The ionization potential of sodium is 5.14 eV. Tables give the ionization potential of magnesium as 7.65 eV.